Simulation summary

compound & symmetry & system & lab value & functional & remark & result \\
\hline
RbCaCl$_3$ & R-3c & - & - & HSE06 & - & calculated E$_g$ (direct) 6.72 eV \\
Nb$_2$Fe$_2$SbAs & P-4m2 & - & - & PET-OMAD-S (machine-learned potential) & - & v$_t$ (polycrystal) 3.052 km s⁻¹; Debye temperature (elastic) 402.2 K \\
Sn$_2$CGe & Pmn2$_1$ & (100) face, 7.8 Å slab & - & r²SCAN & - & surface EA 4.13 eV \\
RbRu$_2$O$_5$(OH) & Cm & double counting: following, kelvin: 600 & - & PBEsol+DMFT at 600 K & - & relative DMFT spectral weight of the magnetic ions at the poorer gap edge (taken as 0 for no gap or a gap set by a wide band) 0.0 % \\
Ca$_3$SbAs & R-3 & - & - & r2SCAN+rVV10 with independent particles and r2SCAN+rVV10's gap & - & ε$_∞$ (IPA) 7.71; spread in the absorption edge across light polarizations 0.28 eV \\
Ag2BrCl & P4mm & - & - & r²SCAN & - & maximum eigenvalue of the hole effective-mass tensor 2.66 m_e; VB1–VB2 splitting at the VBM 0.34 eV; smallest splitting between the lowest and next conduction bands near the conduction band minimum 1.75 eV; minimum splitting between the top two valence bands near the VBM 0.07 eV; electron effective mass averaged in the layer plane from r2SCAN 0.25 m_e \\
SrS4O13 & C2/c & - & - & a learned potential, on a structure that the potential relaxed and DFT didn't & - & equilibrium volume V$_0$ from ML force field relaxation only (no DFT relaxation) 15.38 Å3/atom; energy relative to competing phases from a machine-learning potential, on a geometry optimized with the potential but not with DFT 24 meV/atom \\
Al$_2$SiO$_2$N$_2$ & P2/m & - & - & r²SCAN & - & magnetic moment per atom 0.00 Bohr magnetons per atom \\
Ni$_4$P$_3$S$_5$ & R3 & - & - & r²SCAN & - & crystallographic density D$_x$ 4.67 g/cc; E$_{hull}$ (compound itself excluded from the hull) 54 meV/atom; atomisation energy per atom 4.03 eV atom⁻¹; total DOS at the Fermi energy 0.31 per eV per atom \\
nitrogen-doped Cu$_2$O with a dopant concentration of 10^15 cm⁻³, annealed at 500 °C after growth at 860 °C, an anion share of 1 and a hydrogen partial pressure of 10^0 bar & - & - & - & our DFT code (r2SCAN) & hydrogen from H2 or its compound with the anion, whichever gives it the lower chemical potential & log₁₀ of the free-hole density n$_h$ in cm⁻³ 20.23; log10 of the compensating charge density in cm⁻³ 15.97; supersaturation Δμ -0.370 eV \\
RbCrBr$_3$ & Pm-3m & - & - & PBE & - & mean atomic volume 30.0 Å3/atom \\
CaAc$_2$Te$_7$ & Cmmm & - & - & r2SCAN+rVV10 & - & magnetic moment per atom 0.00 Bohr magnetons per atom \\
Mo$_2$AsN & P-6m2 & - & - & PBEsol & without LO-TO splitting & highest phonon wavenumber at q = 0 (without LO–TO splitting) 454 cm^-1 \\
V$_4$MoBC$_4$ & Cmcm & non-spin-polarized & - & PBE & - & formation enthalpy -0.46 eV atom⁻¹ \\
Hg-doped InP (1×10¹⁶ cm⁻³) under +0.6% strain & - & - & - & VASP (r2SCAN) & - & binding energy 61.6 meV; root-mean-square radius √⟨r²⟩ 1.80 nm; dopant freeze-out temperature 140 K \\
β-cristobalite SiO$_2$ & I-42d & - & SiO2 (P3221): thermal conductivity = 6.21 W/(m K) (in the basal plane, 300 K, TPRC recommended value from measurements); SiO2 (amorphous, vitreous silica): thermal conductivity = 1.4 W/(m K) (298 K); SiO2 (phase not stated): thermal conductivity = 10.4 W/(m K) (single crystal, along c, 300 K) & PBEsol & doubtful & average κ$_L$ at 300 K 10.45 W/mK; κ$_{ph}$(300 K) perpendicular to the c axis 10.83 W/mK; κ$_{ph}$ ∥ c at 300 K 9.680 W/mK; direction-averaged lattice contribution to the thermal conductivity at 300 K with every element isotopically pure 10.46 W/mK \\
fcc Cu & - & - & shear modulus = 45 GPa (approximate), Young's modulus = 129.8 GPa (fcc), C11 = 168.3 GPa (single crystal, 298 K), C12 = 121 GPa (fcc, single crystal), C44 = 75.39 GPa (single crystal, 300 K), Poisson's ratio = 0.33 (polycrystal, cast) & MACE-MPA-0 (machine-learned potential) & - & Hill shear modulus 45.76 GPa; Hill Young's modulus E$_H$ 122.9 GPa; C$_{11}$ 157.6 GPa; C$_{12}$ 117.4 GPa; C$_{44}$ 78.57 GPa; Poisson's ratio (Voigt–Reuss–Hill average) 0.343 \\
LiMnVO$_4$F & P-1 & - & - & r2SCAN+U & - & formation enthalpy -2.43 eV atom⁻¹ \\
YSbTe & P4/nmm & - & - & HSE06 & - & calculated E$_{gap}$ 0.00 eV \\
CsHf(OH)$_5$ & Cm & - & - & r²SCAN & - & crystallographic density D$_x$ 4.85 g/cc; E$_{hull}$ (compound itself excluded from the hull) 42 meV/atom; atomisation energy per atom 4.57 eV atom⁻¹ \\
Ti5Ga3 & I4/mcm & - & - & PBE & - & crystallographic density D$_x$ 5.68 g/cc; E$_{hull}$ (compound itself excluded from the hull) -10 meV/atom; atomisation energy per atom 4.71 eV atom⁻¹; total DOS at the Fermi energy 0.99 per eV per atom \\
SCl$_3$F & I-42m & - & - & r2SCAN+D4 & - & mean atomic volume 25.2 Å3/atom \\
MgBe$_2$Al(PO$_4$)$_3$ & C2 & - & - & HSE06 & - & calculated E$_g$ (direct) 7.39 eV; crystallographic density D$_x$ 2.59 g/cc \\
ZnTe, doped with 10^17.05 cm⁻³ P, grown at 900 °C with anion share 0.4 and 10^0 bar of hydrogen, annealed at 400 °C & - & - & - & our DFT code (r2SCAN) & in holes, at the solubility limit & log10 of the doping limit in cm⁻³ 20.14 \\
Cs5K2Fe2F11 & I4mm & - & - & r2SCAN+U & - & mean atomic volume 20.5 Å3/atom \\
Mn2CoGa & R-3m & double counting: fixed, kelvin: 600 & - & PBEsol+DMFT at 600 K with a fixed double counting & - & relative DMFT spectral weight of the magnetic ions at the poorer gap edge (taken as 0 for no gap or a gap set by a wide band) 0.0 % \\
Ni$_2$B & I4/mcm & - & - & r²SCAN & - & flat-surface solar absorptance 41 %; plasmonic FOM (−Re ε/Im ε) at 633 nm 0.00; reflectance at 633 nm 54 %; reflectance contrast between polarisations at 633 nm 6 points; second-largest principal plasma energy ħω_p as a fraction of the largest 0.82 \\
KSCN & Pbcm & - & - & r²SCAN & without LO-TO splitting & highest phonon wavenumber at q = 0 (without LO–TO splitting) 2084 cm^-1 \\
Sr4S3O & Pm-3m & - & - & PBE & - & mean atomic volume 25.8 Å3/atom \\
ZrNiPt$_2$ & I4/mmm & - & - & r²SCAN & - & mean atomic volume 15.3 Å3/atom \\
CaLa$_2$Au$_4$Sn$_3$ & P3m1 & - & - & r²SCAN & - & magnetic moment per atom 0.00 Bohr magnetons per atom \\
HgSiSe$_3$ & P2$_1$ & - & - & r2SCAN+rVV10 & - & crystallographic density D$_x$ 5.79 g/cc; E$_{hull}$ (compound itself excluded from the hull) 36 meV/atom; atomisation energy per atom 3.11 eV atom⁻¹ \\